Calculated properties

CsV2O4(IO3)3 (Ima2, No. 46) by r2SCAN meta-GGA -> pressure coefficient of the band gap dE_g/dP -94.5 meV/GPa, calculated dE_g/d ln V 2.75 eV, calculated aV (lowest direct gap) 2.80 eV, bulk modulus B 29.1 GPa
Ba2As2Se5 (P2_1, No. 4) by r2SCAN+rVV10 -> pressure coefficient of the band gap dE_g/dP -66.1 meV/GPa, calculated dE_g/d ln V 1.96 eV, calculated aV (lowest direct gap) 1.63 eV, bulk modulus B 29.7 GPa
silicon clathrate IV by r2SCAN meta-GGA -> pressure coefficient of the band gap dE_g/dP -40.4 meV/GPa, calculated dE_g/d ln V 3.18 eV, calculated aV (lowest direct gap) 3.06 eV, bulk modulus B 78.7 GPa; vs measured: Si (Fd-3m): pressure slope of the gap = -14 meV/GPa, bulk modulus = 97.8 GPa
MgFeSnF6 (C2, No. 5) by r2SCAN+U -> pressure coefficient of the band gap dE_g/dP -22.3 meV/GPa, calculated dE_g/d ln V 1.33 eV, calculated aV (lowest direct gap) 0.36 eV, volume scaling exponent of the magnetic moment 0.00, bulk modulus B 59.6 GPa
KCu3Se2 (C2/m, No. 12) by r2SCAN meta-GGA -> pressure coefficient of the band gap dE_g/dP 25.0 meV/GPa, calculated dE_g/d ln V -1.07 eV, calculated aV (lowest direct gap) -1.37 eV, bulk modulus B 42.8 GPa
TaWO4 (Cmmm, No. 65) by r2SCAN+U -> pressure coefficient of the band gap dE_g/dP -19.7 meV/GPa, calculated dE_g/d ln V 4.56 eV, calculated aV (lowest direct gap) 4.31 eV, volume scaling exponent of the magnetic moment 0.36, bulk modulus B 232 GPa
CoIn2GeO6 (R3, No. 146) by r2SCAN+U -> pressure coefficient of the band gap dE_g/dP 11.0 meV/GPa, calculated dE_g/d ln V -1.83 eV, calculated aV (lowest direct gap) -1.83 eV, volume scaling exponent of the magnetic moment 0.00, bulk modulus B 167 GPa
C4H4BrCsN2O3 (P2_1/c, No. 14) by r2SCAN+rVV10 -> pressure coefficient of the band gap dE_g/dP -30.9 meV/GPa, calculated dE_g/d ln V 0.41 eV, calculated aV (lowest direct gap) 0.33 eV, bulk modulus B 13.1 GPa
AgHgSbSe2 (P21/m) by r2SCAN+rVV10 -> pressure coefficient of the band gap dE_g/dP -85.9 meV/GPa, calculated dE_g/d ln V 1.82 eV, bulk modulus B 21.2 GPa
Ag3InF8 (P1, No. 1) by r2SCAN meta-GGA -> pressure coefficient of the band gap dE_g/dP -88.9 meV/GPa, calculated dE_g/d ln V 2.57 eV, calculated aV (lowest direct gap) 1.13 eV, volume scaling exponent of the magnetic moment 0.85, bulk modulus B 28.9 GPa
chalcopyrite AIS by r2SCAN meta-GGA -> pressure coefficient of the band gap dE_g/dP 18.5 meV/GPa, calculated dE_g/d ln V -1.09 eV, calculated aV (lowest direct gap) -1.09 eV, bulk modulus B 59.0 GPa; vs measured: bulk modulus = 54.1 GPa (chalcopyrite)
beryllia (P4_2/mnm, No. 136) by r2SCAN meta-GGA -> pressure coefficient of the band gap dE_g/dP 44.1 meV/GPa, calculated dE_g/d ln V -9.33 eV, calculated aV (lowest direct gap) -9.45 eV, bulk modulus B 211 GPa; vs measured: BeO (P63mc): bulk modulus = 224.4 GPa (ground-state structure, not zinc-blende)
barium zirconium borate (R-3c, No. 167) by r2SCAN meta-GGA -> pressure coefficient of the band gap dE_g/dP 6.3 meV/GPa, calculated dE_g/d ln V -0.55 eV, calculated aV (lowest direct gap) -0.55 eV, bulk modulus B 86.3 GPa
Ti(N3)Cl3 (P-1) by r2SCAN+rVV10 -> pressure coefficient of the band gap dE_g/dP -46.0 meV/GPa, calculated dE_g/d ln V 0.54 eV, calculated aV (lowest direct gap) 0.55 eV, bulk modulus B 11.8 GPa
X2-lutetium orthosilicate by r2SCAN meta-GGA -> pressure coefficient of the band gap dE_g/dP 36.8 meV/GPa, calculated dE_g/d ln V -3.91 eV, calculated aV (lowest direct gap) -3.91 eV, bulk modulus B 106 GPa; vs measured: bulk modulus = 135 GPa
C2H7O2N3 (P-1, No. 2) by r2SCAN+rVV10 -> pressure coefficient of the band gap dE_g/dP -70.4 meV/GPa, calculated dE_g/d ln V 1.68 eV, calculated aV (lowest direct gap) 1.80 eV, bulk modulus B 23.8 GPa
C22H26CdN4O6 (C2, No. 5) by r2SCAN+rVV10 -> pressure coefficient of the band gap dE_g/dP -266 meV/GPa, calculated dE_g/d ln V 3.47 eV, calculated aV (lowest direct gap) 3.24 eV, bulk modulus B 13.0 GPa
Hf3O3N2 (Cmc21) by r2SCAN meta-GGA -> pressure coefficient of the band gap dE_g/dP 7.3 meV/GPa, calculated dE_g/d ln V -1.40 eV, calculated aV (lowest direct gap) -0.69 eV, bulk modulus B 193 GPa
NiAs-type magnesium selenide by r2SCAN meta-GGA -> pressure coefficient of the band gap dE_g/dP 18.4 meV/GPa, calculated dE_g/d ln V -1.21 eV, calculated aV (lowest direct gap) -7.11 eV, bulk modulus B 66.0 GPa; vs measured: MgSe (Fm-3m): bulk modulus = 62.8 GPa (powder, energy-dispersive X-ray diffraction under pressure)
EuCrTeO6 (P-31c, No. 163) by r2SCAN meta-GGA -> pressure coefficient of the band gap dE_g/dP 9.0 meV/GPa, calculated dE_g/d ln V -1.17 eV, calculated aV (lowest direct gap) -0.45 eV, volume scaling exponent of the magnetic moment 0.09, bulk modulus B 130 GPa
C30H30Gd2N2O16 (P-1, No. 2) by r2SCAN+rVV10 -> pressure coefficient of the band gap dE_g/dP -113 meV/GPa, calculated dE_g/d ln V 2.00 eV, calculated aV (lowest direct gap) 1.75 eV, volume scaling exponent of the magnetic moment 0.00, bulk modulus B 17.7 GPa
BiScTeO6 (P-31c, No. 163) by r2SCAN meta-GGA -> pressure coefficient of the band gap dE_g/dP -4.1 meV/GPa, calculated dE_g/d ln V 0.55 eV, calculated aV (lowest direct gap) 0.55 eV, bulk modulus B 133 GPa
Te2SO7 (Pmn2_1, No. 31) by r2SCAN+rVV10 -> pressure coefficient of the band gap dE_g/dP 40.7 meV/GPa, calculated dE_g/d ln V -1.49 eV, calculated aV (lowest direct gap) -2.26 eV, bulk modulus B 36.6 GPa
Ca2MgTeO6 (C2/m, No. 12) by r2SCAN meta-GGA -> pressure coefficient of the band gap dE_g/dP 61.7 meV/GPa, calculated dE_g/d ln V -8.51 eV, calculated aV (lowest direct gap) -8.17 eV, bulk modulus B 138 GPa
WOF3 (P2_12_12_1, No. 19) by r2SCAN+U -> pressure coefficient of the band gap dE_g/dP -64.8 meV/GPa, calculated dE_g/d ln V 2.19 eV, calculated aV (lowest direct gap) 2.19 eV, volume scaling exponent of the magnetic moment -0.06, bulk modulus B 33.8 GPa
PdTeO4 (P2_1/c, No. 14) by r2SCAN meta-GGA -> pressure coefficient of the band gap dE_g/dP 2.4 meV/GPa, calculated dE_g/d ln V -0.38 eV, calculated aV (lowest direct gap) -0.09 eV, volume scaling exponent of the magnetic moment 0.29, bulk modulus B 159 GPa
ZrSnO3 (R-3, No. 148) by r2SCAN+rVV10 -> pressure coefficient of the band gap dE_g/dP -142 meV/GPa, calculated dE_g/d ln V 3.30 eV, calculated aV (lowest direct gap) 3.38 eV, bulk modulus B 23.2 GPa
SrZrF6 (Cmme) by r2SCAN meta-GGA -> pressure coefficient of the band gap dE_g/dP 16.8 meV/GPa, calculated dE_g/d ln V -1.47 eV, calculated aV (lowest direct gap) -1.47 eV, bulk modulus B 87.3 GPa
C5H8NO8PSr2 (P-1) by r2SCAN+rVV10 -> pressure coefficient of the band gap dE_g/dP -111 meV/GPa, calculated dE_g/d ln V 2.48 eV, calculated aV (lowest direct gap) 2.34 eV, bulk modulus B 22.2 GPa
SrMgCoF6 (P-31c, No. 163) by r2SCAN+U -> pressure coefficient of the band gap dE_g/dP -10.4 meV/GPa, calculated dE_g/d ln V 0.76 eV, calculated aV (lowest direct gap) 0.78 eV, volume scaling exponent of the magnetic moment -0.01, bulk modulus B 73.3 GPa
ZnMnTeSe (R3m) by r2SCAN+rVV10 -> pressure coefficient of the band gap dE_g/dP -38.8 meV/GPa, calculated dE_g/d ln V 2.05 eV, calculated aV (lowest direct gap) 1.41 eV, volume scaling exponent of the magnetic moment 0.17, bulk modulus B 52.9 GPa
Ta2Ru3Si2 (R3m, No. 160) by r2SCAN meta-GGA -> pressure coefficient of the band gap dE_g/dP -4.1 meV/GPa, calculated dE_g/d ln V 1.03 eV, calculated aV (lowest direct gap) 1.94 eV, bulk modulus B 249 GPa